Simulation summary

[r2SCAN+rVV10] PtAuInTe3 (Cmcm): E_hull = 76 meV atom⁻¹, atomisation energy per atom = 3.64 eV per atom, DOS(E_F) = 0.33 per eV per atom, band-structure Sommerfeld coefficient γ_band = 4.68 mJ/(mol K²), density = 9.87 g cm⁻³, heat of formation with spin-orbit effects included = -0.270 eV per atom
[r2SCAN] MnNi3Ga2 (P4/mmm): E_hull = 56 meV atom⁻¹, atomisation energy per atom = 4.15 eV per atom, DOS(E_F) = 0.47 per eV per atom, band-structure Sommerfeld coefficient γ_band = 6.66 mJ/(mol K²), density = 8.50 g cm⁻³
[r2SCAN] Sc3AgGa3 (C2/m): E_hull = 28 meV atom⁻¹, atomisation energy per atom = 3.92 eV per atom, DOS(E_F) = 0.66 per eV per atom, band-structure Sommerfeld coefficient γ_band = 10.92 mJ/(mol K²), density = 5.52 g cm⁻³
[r2SCAN] Co2GaGe (Fm-3m): E_hull = 87 meV atom⁻¹, atomisation energy per atom = 4.10 eV per atom, DOS(E_F) = 0.31 per eV per atom, band-structure Sommerfeld coefficient γ_band = 2.92 mJ/(mol K²), density = 9.17 g cm⁻³
[r2SCAN] TiNb3Ga2C2 (P3m1): E_hull = 0.0 meV atom⁻¹, atomisation energy per atom = 6.29 eV per atom, DOS(E_F) = 0.36 per eV per atom, band-structure Sommerfeld coefficient γ_band = 6.80 mJ/(mol K²), density = 7.16 g cm⁻³
[r2SCAN] ScHf2As3 (C2/m): E_hull = 39 meV atom⁻¹, atomisation energy per atom = 5.49 eV per atom, DOS(E_F) = 0.33 per eV per atom, band-structure Sommerfeld coefficient γ_band = 4.62 mJ/(mol K²), density = 8.46 g cm⁻³, heat of formation with spin-orbit effects included = -1.268 eV per atom
[r2SCAN] Ag2Au9Ge (P4/mmm): E_hull = 60 meV atom⁻¹, atomisation energy per atom = 3.35 eV per atom, DOS(E_F) = 0.34 per eV per atom, band-structure Sommerfeld coefficient γ_band = 9.7 mJ/(mol K²), density = 16.24 g cm⁻³, heat of formation with spin-orbit effects included = 0.023 eV per atom
[r2SCAN] TaRh3Ga2 (P4/mmm): E_hull = 20 meV atom⁻¹, atomisation energy per atom = 5.69 eV per atom, DOS(E_F) = 0.31 per eV per atom, band-structure Sommerfeld coefficient γ_band = 4.32 mJ/(mol K²), density = 12.28 g cm⁻³, heat of formation with spin-orbit effects included = -0.698 eV per atom
[r2SCAN] MgHf3Co4 (R-3m): E_hull = 16 meV atom⁻¹, atomisation energy per atom = 5.26 eV per atom, DOS(E_F) = 0.34 per eV per atom, band-structure Sommerfeld coefficient γ_band = 6.40 mJ/(mol K²), density = 10.89 g cm⁻³, heat of formation with spin-orbit effects included = -0.310 eV per atom
[r2SCAN] NbNi4Al3 (R-3m): E_hull = 54 meV atom⁻¹, atomisation energy per atom = 5.00 eV per atom, DOS(E_F) = 0.58 per eV per atom, band-structure Sommerfeld coefficient γ_band = 11.04 mJ/(mol K²), density = 6.77 g cm⁻³
[r2SCAN] Ba2Mg3Ga2 (C2/m): E_hull = 60 meV atom⁻¹, atomisation energy per atom = 2.39 eV per atom, DOS(E_F) = 0.50 per eV per atom, band-structure Sommerfeld coefficient γ_band = 8.26 mJ/(mol K²), density = 3.88 g cm⁻³
[r2SCAN] NbFeNiGa (I-4m2): E_hull = 85 meV atom⁻¹, atomisation energy per atom = 4.89 eV per atom, DOS(E_F) = 0.55 per eV per atom, band-structure Sommerfeld coefficient γ_band = 5.20 mJ/(mol K²), density = 8.65 g cm⁻³
[r2SCAN+U+rVV10] Rb2AgCu2Cl6 (C2/m): E_hull = 40 meV atom⁻¹, DOS(E_F) = 0.21 per eV per atom, band-structure Sommerfeld coefficient γ_band = 5.5 mJ/(mol K²), density = 3.63 g cm⁻³
[r2SCAN] LaYScZn (P4mm): E_hull = 53 meV atom⁻¹, atomisation energy per atom = 3.55 eV per atom, DOS(E_F) = 0.68 per eV per atom, band-structure Sommerfeld coefficient γ_band = 6.44 mJ/(mol K²), density = 5.27 g cm⁻³
[r2SCAN] cubic Laves phase GdIr2: E_hull = 0.0 meV atom⁻¹, atomisation energy per atom = 6.92 eV per atom, DOS(E_F) = 0.45 per eV per atom, band-structure Sommerfeld coefficient γ_band = 3.18 mJ/(mol K²), density = 16.62 g cm⁻³, heat of formation with spin-orbit effects included = -0.838 eV per atom; vs experimental value: formation enthalpy -210 kJ/mol (powder, direct synthesis calorimetry)
[r2SCAN] CaIrPtGa2 (P4/nmm): E_hull = 28 meV atom⁻¹, atomisation energy per atom = 4.91 eV per atom, DOS(E_F) = 0.35 per eV per atom, band-structure Sommerfeld coefficient γ_band = 4.10 mJ/(mol K²), density = 10.3 g cm⁻³, heat of formation with spin-orbit effects included = -0.777 eV per atom
[r2SCAN] Ti2RhSi2 (P4/mbm): E_hull = 1 meV atom⁻¹, atomisation energy per atom = 5.76 eV per atom, DOS(E_F) = 0.52 per eV per atom, band-structure Sommerfeld coefficient γ_band = 6.10 mJ/(mol K²), density = 5.83 g cm⁻³
[r2SCAN] Rh2Pt3Cu (P4/mmm): E_hull = 28 meV atom⁻¹, atomisation energy per atom = 5.37 eV per atom, DOS(E_F) = 1.12 per eV per atom, band-structure Sommerfeld coefficient γ_band = 15.90 mJ/(mol K²), density = 16.65 g cm⁻³, heat of formation with spin-orbit effects included = -0.069 eV per atom
[r2SCAN] La3Rh4As4 (Immm): E_hull = 12 meV atom⁻¹, atomisation energy per atom = 5.29 eV per atom, DOS(E_F) = 0.36 per eV per atom, band-structure Sommerfeld coefficient γ_band = 9.2 mJ/(mol K²), density = 8.41 g cm⁻³
[r2SCAN] CrRh6In5 (Cmmm): E_hull = 0.0 meV atom⁻¹, atomisation energy per atom = 4.47 eV per atom, DOS(E_F) = 0.39 per eV per atom, band-structure Sommerfeld coefficient γ_band = 11.0 mJ/(mol K²), density = 10.71 g cm⁻³
[r2SCAN] YInSn2 (P4/mmm): E_hull = 36 meV atom⁻¹, atomisation energy per atom = 3.72 eV per atom, DOS(E_F) = 0.42 per eV per atom, band-structure Sommerfeld coefficient γ_band = 4.00 mJ/(mol K²), density = 7.19 g cm⁻³, heat of formation with spin-orbit effects included = -0.461 eV per atom
[r2SCAN] SrCa2Ga (Cmcm): E_hull = 26 meV atom⁻¹, atomisation energy per atom = 2.48 eV per atom, DOS(E_F) = 0.34 per eV per atom, band-structure Sommerfeld coefficient γ_band = 3.24 mJ/(mol K²), density = 2.78 g cm⁻³
[r2SCAN+rVV10] YTeS (Immm): E_hull = 46 meV atom⁻¹, atomisation energy per atom = 5.09 eV per atom, DOS(E_F) = 0.13 per eV per atom, band-structure Sommerfeld coefficient γ_band = 0.90 mJ/(mol K²), density = 5.28 g cm⁻³, heat of formation with spin-orbit effects included = -1.779 eV per atom
[r2SCAN] La5Ag4Ga (P4/mmm): E_hull = 17 meV atom⁻¹, atomisation energy per atom = 3.73 eV per atom, DOS(E_F) = 0.76 per eV per atom, band-structure Sommerfeld coefficient γ_band = 18.0 mJ/(mol K²), density = 7.20 g cm⁻³